Computed values

formula & symmetry & case & method & remark & result & experiment \\
\hline
(114) AgIn3As2S2 surface & P-4m2 & - & r2SCAN+rVV10 & - & surface ionization potential (semilocal DFT) 5.28 eV; surface electron affinity (semilocal DFT) 5.00 eV & - \\
Ba2SrSiO5 & I4/mcm & - & GGA-PBEsol & - & highest Γ-point phonon frequency of the simulation cell 883.2 cm-1 & - \\
YbOs2Al10 & Cmcm & - & r²SCAN & - & real dielectric function ε1(633 nm) 14; ε″(633 nm) 26 & - \\
ZnAu2O4 & I41/amd & temperature: 300 K & r²SCAN & - & lattice thermal conductivity 9.4 W m-1 K-1; lattice thermal conductivity without isotope scattering 9.4 W m-1 K-1; phonon thermal conductivity κph in grains of size 100 nm 6.7 W m-1 K-1; phonon thermal diffusivity 4.1 mm²/s; isochoric volumetric heat capacity 2.27 MJ/(m³ K); anharmonic linewidth/frequency (heat-capacity-weighted, %) 1.8 & - \\
PbFCl-type BaBrF & - & - & r2SCAN+rVV10 & - & shear modulus 20.7 GPa; tensile modulus 53.8 GPa; Poisson's ratio 0.30; D_calc 5.25 g/cm³; bulk modulus 44.9 GPa; elastic anisotropy index Aᵁ 0.40 & density = 4.96 g/cm³ (291 K), bulk modulus = 42 GPa (powder, high-pressure X-ray diffraction) \\
Y(IO3)3 & P21/c & - & r²SCAN & - & energy above the hull (EAH) 0.0 meV atom⁻¹; cohesive energy per atom 3.63 eV/atom; D_calc 5.10 g/cm³; heat of formation with spin-orbit effects included -1.038 eV/atom & Y(IO3)3 (phase not stated): density = 5.26 g/cm³ (calculated X-ray density) \\
(100) W2IrRh surface & I4/mmm & 5.8 Å thick layer & GGA-PBEsol & - & surface energy per unit area 3.70 J/m² & - \\
a-Co72Ga9B19 (at.%) & - & - & r²SCAN & a learned potential made the glass & material density 8.338 g/cm³; average coordination number 12.09; bond length (mean) 2.426 Å; formation energy per atom (E_form) 0.017 eV/atom & - \\
BaCo4Ge6 & I-42m & - & r²SCAN & - & DOS at EF 0.40 per eV per atom & - \\
HfF4 & P21/c & temperature: 600 K & r²SCAN & - & median phonon mean free path for heat conduction 10 nm; median phonon group velocity (heat-carrying modes) 2.8 km s⁻¹; median relaxation time τ of the heat carriers 3.4 ps & - \\
YCr2Al20 & Fd-3m & (111) surface, ending in Y over 3 Al and, on the other side, ending in 3 Al over 3 Al and 6 Al & r²SCAN & - & mean specific surface energy 1.00 J/m²; mean direction-averaged surface stress (tensile positive) 2.3 N/m & - \\
Ca2CdTe3 & P-3m1 & - & GGA-PBEsol & - & εs 19.0 & - \\